With TM, we obtain for C₅H₇N₁₁O₆ [P1̄, #2] (at a pressure of 0.5 GPa) a calculated minimum direct energy gap of 1.740 eV.
With HSE06, we obtain for the In₃GaNAs₃ (0 1 0) surface [Cm, #8] (4.0 Å thin film) a calculated minimum direct energy gap of 2.500 eV.
Calculations on wolframite InTaO₄ [P2/c, #13] with DD-RSH-CAM yield a calculated minimum direct energy gap of 6.432 eV and a median ħω of optical transitions of 10.93 eV.
Calculations on Sr₅ZnO₆ [C2/m, #12] with HSE06 yield a calculated minimum direct energy gap of 4.243 eV.
Calculations on the BaSrNCl (112̄0) surface [R3m, #160] (11.8 Å thin film) with r2SCAN+D4+SOC yield a calculated minimum direct energy gap of 1.252 eV.
Calculations on 6H-SiC [P6₃mc, #186] (-0.5% (101̄0) biaxial strain) with LC-ωPBE yield a calculated minimum direct energy gap of 9.168 eV. In the lab, unstrained SiC (cubic, F-43m) shows a smallest direct gap of 6.0 eV (300 K).
Calculations on Cu₂HgGeSeTe₃ [Cm, #8] (under biaxial strain of +2.4% in the (001) plane, other dimensions fixed) with HSE06 (remark: doubtful) yield a calculated minimum direct energy gap of 0.228 eV.
Calculations on Pb₃CdSe₂Te₂ [R3m, #160] with LDA yield a calculated minimum direct energy gap of 0.510 eV.
Calculations on ScSeF [P63mc] with r2SCAN yield a calculated minimum direct energy gap of 2.234 eV.
Calculations on tetradymite (Bi₂Te₂S) [R3̄m, #166] ([11̄00]–[0001] shear strain: +3.38%) with evGW0@r2SCAN yield a calculated minimum direct energy gap of 0.731 eV. Experimentally, unstrained Bi2Te2S (R-3m) has a band gap of 0.22 eV (polycrystal, from the Seebeck coefficient against temperature).
With HSE06, we obtain for In₅Al₂As₃Sb₄ [R3m, #160] (at the lattice parameters of Ga₅Al₂As₃Sb₄) a calculated minimum direct energy gap of 0.538 eV.
With LDA, we obtain for Ca₂VN₃ [C2/c, #15] a calculated minimum direct energy gap of 0.912 eV.
With r2SCAN+D3(BJ)-ATM, we obtain for SrHfO₃ [Imma, #74] a calculated minimum direct energy gap of 4.668 eV. As measured, SrHfO3 (Pnma) has a band gap of 6.1 eV (film, spectroscopic ellipsometry).
Calculations on RbAg₂CuS₂ [I4/mmm, #139] with optB88-vdW yield a calculated minimum direct energy gap of 0.957 eV.
With AK13, we obtain for BaSrCa₂Bi₂O [I4mm, #107] (at the lattice parameters of BaSrCa₂Sb₂O) a calculated minimum direct energy gap of 1.432 eV.
With HSE06, we obtain for Ba₂InO₃Br [P4/nmm, #129] (under biaxial strain of +2% in the (001) plane, other dimensions fixed) a calculated minimum direct energy gap of 3.576 eV.
Calculations on CsAu₂As [Cmcm, #63] with SCAN yield a calculated minimum direct energy gap of 1.038 eV.
Calculations on TlSe-type InGaTe₂ (+1% (110) biaxial strain) with HSE06 yield a calculated minimum direct energy gap of 0.263 eV, an E(ε) − E(0) of 0.919 meV/atom and a half-trace of the in-plane stress tensor (compression negative) of 0.532 GPa.
Calculations on CaBi2S4 [R-3m] with PBEsol+D3 yield a calculated minimum direct energy gap of 1.252 eV.
Calculations on HfO₂ [Pca2₁, #29] ([100]–[010] shear strain: +3.6%) with LDA yield a calculated minimum direct energy gap of 4.626 eV. As measured, unstrained HfO2 (phase not stated) has a smallest direct gap of 5.9 eV.
With HSE06, we obtain for Fr₂Tl₃I₅ [C2/m, #12] a calculated minimum direct energy gap of 3.634 eV.
Calculations on Zn₂SiO₄-II with HSE06 yield a calculated minimum direct energy gap of 4.761 eV. Experiment gives Zn2SiO4 (willemite, R-3) a band gap of 5.4 eV.
Calculations on MgBi₂O₄ [C2/m, #12] with TASK yield a calculated minimum direct energy gap of 3.979 eV.
Calculations on C12H12Se4 [C2/m] (at 4.5 GPa) with HSE06+D3 yield a calculated minimum direct energy gap of 2.095 eV.